1. ScCoRuIn [#216]: DFT-r2SCAN calculated band gap 0.00 eV
2. LaOBr [#129], P = 0.5 GPa: WC calculated band gap 3.64 eV [observed: LaOBr (P4/nmm) at ambient pressure: band gap = 5.35 eV (powder, diffuse reflectance)]